DFT results

[PBE] hexagonal beryllium (No. 194): G (polycrystalline average) = 158 GPa, effective isotropic Young modulus Y = 332 GPa, ν_iso = 0.0522, elastic stiffness c11 = 315 GPa, elastic stiffness c12 = 28.8 GPa, elastic stiffness c13 = 11.6 GPa [measured: shear modulus = 150 GPa (polycrystal), Young's modulus = 310 GPa (hcp), Poisson's ratio = 0.05 (293 K), C11 = 292 GPa (hexagonal, single crystal, 298 K, adiabatic), C12 = 26.7 GPa (hcp, single crystal), C13 = 14 GPa (hcp, single crystal)]
[vdW-DF2] niobium tin carbide MAX phase: G (polycrystalline average) = 57.4 GPa, effective isotropic Young modulus Y = 149 GPa, ν_iso = 0.295, elastic stiffness c11 = 178 GPa, elastic stiffness c12 = 60.2 GPa, elastic stiffness c13 = 109 GPa [measured: Young's modulus = 216 GPa (211 MAX phase)]
[vdW-DF3-opt2] A15 trivanadium silicide (No. 223): G (polycrystalline average) = 46.1 GPa, effective isotropic Young modulus Y = 129 GPa, ν_iso = 0.395, elastic stiffness c11 = 239 GPa, elastic stiffness c12 = 187 GPa, elastic stiffness c13 = 187 GPa [measured: Young's modulus = 213 GPa (ultrasonic), Poisson's ratio = 0.298, C11 = 233.6 GPa (A15, single crystal, 77 K), C12 = 151 GPa (single crystal, 77 K, ultrasonic)]
[vdW-DF3-opt2] epsilon-FeSi (P213): G (polycrystalline average) = 144 GPa, effective isotropic Young modulus Y = 355 GPa, ν_iso = 0.233, elastic stiffness c11 = 390 GPa, elastic stiffness c12 = 138 GPa, elastic stiffness c13 = 138 GPa [measured: shear modulus = 116.5 GPa (ultrasonic interferometry with synchrotron X-rays), Young's modulus = 310 GPa, C11 = 346.3 GPa (single crystal, 6.5 K, ultrasonic pulse-echo), C12 = 105.8 GPa (single crystal, 6.5 K, ultrasonic pulse-echo)]
[r2SCAN+D3] titanite-type CaSi2O5: G (polycrystalline average) = 70.4 GPa, effective isotropic Young modulus Y = 187 GPa, ν_iso = 0.331, elastic stiffness c11 = 284 GPa, elastic stiffness c12 = 93.0 GPa, elastic stiffness c13 = 97.6 GPa
[r2SCAN+D4] beta-silicon carbide: G (polycrystalline average) = 205 GPa, effective isotropic Young modulus Y = 473 GPa, ν_iso = 0.157, elastic stiffness c11 = 416 GPa, elastic stiffness c12 = 137 GPa, elastic stiffness c13 = 137 GPa [measured: shear modulus = 192 GPa (zinc blende (3C, beta), quoted earlier experiment), Young's modulus = 414 GPa (polycrystal, chemically vapor-deposited), Poisson's ratio = 0.16 (β, cubic, polycrystal, chemical vapor deposited), C11 = 390 GPa (cubic), C12 = 142 GPa (zinc blende (3C, beta), quoted earlier experiment)]
[PBE+U] YIG garnet: G (polycrystalline average) = 68.2 GPa, effective isotropic Young modulus Y = 177 GPa, ν_iso = 0.298, elastic stiffness c11 = 237 GPa, elastic stiffness c12 = 101 GPa, elastic stiffness c13 = 101 GPa [measured: shear modulus = 78 GPa, Young's modulus = 200.5 GPa (polycrystal, 295 K), Poisson's ratio = 0.29, C11 = 268 GPa (298 K, ultrasonic velocities), C12 = 110.6 GPa (garnet, 298 K)]
[revPBE+D3] skutterudite LaRu4P12: G (polycrystalline average) = 108 GPa, effective isotropic Young modulus Y = 272 GPa, ν_iso = 0.256, elastic stiffness c11 = 328 GPa, elastic stiffness c12 = 115 GPa, elastic stiffness c13 = 115 GPa